Calculated properties

Compound  Symmetry  Method  Result  lab value
Ba3InSe4Cl  I4/mcm  r2SCAN+rVV10  density 5.30 g/cm³; energy above competing phases 0 meV/atom; cohesive energy 4.45 eV/atom  -
PtCuAl3  P3m1  PBEsol  bulk modulus 135 GPa  -
UAsS  P4/nmm  r2SCAN+rVV10  volume 21.1 Å³/atom  volume = 20.18 Å³/atom (diffraction)
Li2TiCl6  R-3  G0W0 with the Bethe-Salpeter equation (from r2SCAN)  theoretical optical gap by G0W0 and the Bethe-Salpeter equation 3.01 eV; energy of the lowest direct exciton by G0W0 and the Bethe-Salpeter equation 3.04 eV; theoretical binding energy of the exciton that the optical gap counts 1.41 eV  -